formula; space group; system; functional; remark; result; experiment
Cr1 O1 Se2 U1; C2/m; -; r²SCAN; -; states at the Fermi level 0.63 per eV per atom; -
Cu4 S5 Se2 Sn2 Te1 Zn2; P1; close pair; MACE-MPA-0+D3(BJ) (machine-learned potential); -; interaction energy of the pair (negative for attraction) -0.001 eV; -
ZrVS3Se; Pm; -; HSE; -; largest spin moment on one atom 1.169 μB; -
B2 O6 Sc1 Tl1; R-3; -; r²SCAN; -; "electron mass (in the ab plane) 0.80 m_e; electron mass (along c) 2.1 m_e"; -
Fe2 O24 P6 Sb1 V3; P1; -; r²SCAN+U; -; bulk modulus 142 GPa; -
BaSi/Si(110) interface, with La segregation; -; -; r²SCAN; -; interface energy 0.14 J/m²; -
Ge3 N1 Ti2; P63/mmc; -; PBEsol, for its lowest face; -; "surface energy 0.54 J/m²; work function 4.81 eV"; -
Ba2Mn3Sb2O2; I4/mmm; -; r²SCAN; metallic, and in good metals electrons carry most of the heat; "bulk over shear modulus 1.49; longitudinal sound speed 4.15 km/s; transverse sound speed 2.47 km/s; mean sound speed 2.73 km/s; Debye temperature 291 K; minimum lattice thermal conductivity 0.65 W/(m K)"; -
Ga6 Pt7 Sc4; Im-3m; -; r²SCAN; -; "permittivity at 633 nm (ε1) 2.3; permittivity at 633 nm (ε2) 20"; -
Ba3 Cr2 O8; R-3m; -; r²SCAN+rVV10; doubtful: the cells may differ in a second way, such as a distortion that only some of them made, so their differences needn't come from the stated change; density of states within about 0.4 eV of the Fermi level 0.397 states/eV per atom; -
Ni5 Zn4; I4/mmm; -; r²SCAN; -; bulk modulus 161 GPa; -
CrPt4Cu3; I4/mmm; -; r²SCAN; -; net moment 0.39 μB per atom; -
wurtzite-stannite ZnAg2SiS4; -; -; r²SCAN; -; "lowest optical phonon at the zone centre (negative if imaginary) 35.00 cm⁻¹; mean electronic relative permittivity 5.813; long-wavelength refractive index (mean over directions) 2.411"; -
Rh(111) on top of C49-type TiSi2(010); -; -; r²SCAN+rVV10; this method failed its lab check; "work of separation 4.77 J/m²; work of adhesion (at most twice the metal's surface energy) 4.77 J/m²; contact angle 38 degrees"; -
O8 Rh4 Tc1; R-3m; double counting: following, bands: r2scan, kelvin: 600; r²SCAN+DMFT at 600 K; -; magnetic ions' share of the states at the poorer edge of the gap by DMFT, taken as 0 if there is no gap or a wide band sets it 20 %; -
Fe1 Ga4 Y1; P21/m; -; r²SCAN; -; largest spin moment within a sphere 2.14 μB; -
AuZn3; Pm-3n; -; r²SCAN; -; volume 15.1 Å³ per atom; volume = 15.43 Å³/atom (diffraction)
tetragonal AlInAs2(100) [zincblende (110)] contacted by tetragonal NbP(101); -; -; r²SCAN+rVV10 with HSE06 band edges; this method failed a lab check: a barrier's change between two metals on one substrate; "electron barrier 0.263 eV; hole barrier 1.13 eV"; -
MgTe; Cm; -; GGA-PBEsol; -; static permittivity 8.0; MgTe (β, wurtzite, P63mc): static permittivity = 6.1
La2 O10 Ti3 Zn1; I-4m2; -; r²SCAN; -; volume 12.3 Å³ per atom; -
Au4 Cr1 (301) surface; I4/m; -; r²SCAN; -; work function 4.69 eV; -
Al1 Ni2 Sc2; C2/c; -; r²SCAN; metallic, and in good metals electrons carry most of the heat; "bulk over shear modulus 2.65; longitudinal sound speed 5.95 km/s; transverse sound speed 2.98 km/s; mean sound speed 3.34 km/s; Debye temperature 395 K; minimum lattice thermal conductivity 1.0 W/(m K)"; -
Bi4 Ir1 Pd2; C2/m; -; r²SCAN; -; "plasma frequency 4.41 eV; rms Fermi velocity 6.49 ×10⁵ m/s; resistivity times mean free path 17.8 ×10⁻¹⁶ Ω m²; lowest plasma frequency 3.51 eV; highest plasma frequency 5.45 eV; resistivity times mean free path along best axis 12.3 ×10⁻¹⁶ Ω m²"; -
Br4 Cs2 Ra1; I-42d; -; r²SCAN+rVV10; -; "field gradient Vzz (Br) 5.64 ×10²¹ V/m²; field gradient's asymmetry (Br) 0.53; quadrupole coupling size (Br) 42.1 MHz; highest NQR line (Br) 22.0 MHz"; -